When a 2D slab of Hf2VS4Se2 (C2/m) (2 layers) is calculated with PBEsol+DMFT, the coefficient of the T-linear term in the electronic heat capacity is 41.148 mJ/(mol K²).

When MoPt2 (I4/mmm) is calculated with PBEsol+DMFT, the coefficient of the T-linear term in the electronic heat capacity is 4.716 mJ/(mol K²).

When Ti3TaC3 (Cmcm) is calculated with PBEsol+DMFT, the coefficient of the T-linear term in the electronic heat capacity is 6.937 mJ/(mol K²).

When Pd2NiSn4 (R-3m) is calculated with PBEsol+DMFT, the coefficient of the T-linear term in the electronic heat capacity is 6.958 mJ/(mol K²).

When Fe3Ir8 (C2/m) (+3.38% shear strain between [001] and [010]) is calculated with PBEsol+DMFT, the coefficient of the T-linear term in the electronic heat capacity is 56.07 mJ/(mol K²).

When LiVPO (Pmma) is calculated with PBEsol+DMFT, the coefficient of the T-linear term in the electronic heat capacity is 17.172 mJ/(mol K²).

We ran PBEsol+DMFT on ordered Hf0.25Zr0.25Ti0.5N (Pmm2) and found that its coefficient of the T-linear term in the electronic heat capacity is 1.486 mJ/(mol K²).

When NbAl (Pnma) is calculated with PBEsol+DMFT, the coefficient of the T-linear term in the electronic heat capacity is 3.214 mJ/(mol K²).

When Hf3TiCrN4 (Cm) is calculated with PBEsol+DMFT, the coefficient of the T-linear term in the electronic heat capacity is 19.197 mJ/(mol K²).

When CaNiSi2 (P63/mmc) is calculated with PBEsol+DMFT, the coefficient of the T-linear term in the electronic heat capacity is 2.908 mJ/(mol K²).

When La2PdPtGa2N2 (P21/m) (2 + 2 superlattice) is calculated with PBEsol+DMFT, the coefficient of the T-linear term in the electronic heat capacity is 5.608 mJ/(mol K²).

When CsTlRuH6 (F-43m) is calculated with PBEsol+DMFT, the coefficient of the T-linear term in the electronic heat capacity is 13.707 mJ/(mol K²).

When WNi2Au (P4/mmm) (on the lattice of WNi2Cu) is calculated with PBEsol+DMFT, the coefficient of the T-linear term in the electronic heat capacity is 5.092 mJ/(mol K²).

When SrLaNb2O6 (I-42m) is calculated with PBEsol+DMFT, the coefficient of the T-linear term in the electronic heat capacity is 14.24 mJ/(mol K²).

We ran PBEsol+DMFT on ZrPdAuIn (F-43m) (+1% biaxial strain in the (111) plane) and found that its coefficient of the T-linear term in the electronic heat capacity is 3.588 mJ/(mol K²).

We ran PBEsol+DMFT on Nb6PtAu (Pm-3) and found that its coefficient of the T-linear term in the electronic heat capacity is 30.928 mJ/(mol K²).

We ran PBEsol+DMFT on A15-type V3Ge (+2.4% shear strain between [001] and [110]) and found that its coefficient of the T-linear term in the electronic heat capacity is 23.796 mJ/(mol K²). When V3Ge (Pm-3n) is measured, the Sommerfeld coefficient is 32.32 mJ/(mol K²) (by relaxation calorimetry, on a polycrystal).

When Co2Ni2Cu3 (Imm2) (at 8 GPa) is calculated with PBEsol+DMFT, the coefficient of the T-linear term in the electronic heat capacity is 106.40 mJ/(mol K²).

When TaW4MoP6 (P3m1) is calculated with PBEsol+DMFT, the coefficient of the T-linear term in the electronic heat capacity is 19.70 mJ/(mol K²).

When Hf2Ta2NbC5 (I4/mmm) is calculated with PBEsol+DMFT, the coefficient of the T-linear term in the electronic heat capacity is 7.01 mJ/(mol K²).

We ran PBEsol+DMFT on the (100) surface of Ti2V3Si4 (P2_1/c) (12.1 Å film) and found that its coefficient of the T-linear term in the electronic heat capacity is 15.993 mJ/(mol K²).

We ran PBEsol+DMFT on the (0001) surface of RhNi3 (P6_3/mmc) (4.1 Å film) and found that its coefficient of the T-linear term in the electronic heat capacity is 82.28 mJ/(mol K²).

When CoZn6Pd (P4/mmm) (at 20 GPa) is calculated with PBEsol+DMFT, the coefficient of the T-linear term in the electronic heat capacity is 10.256 mJ/(mol K²).

When Nb6CN5 (P-31m) is calculated with PBEsol+DMFT, the coefficient of the T-linear term in the electronic heat capacity is 9.49 mJ/(mol K²).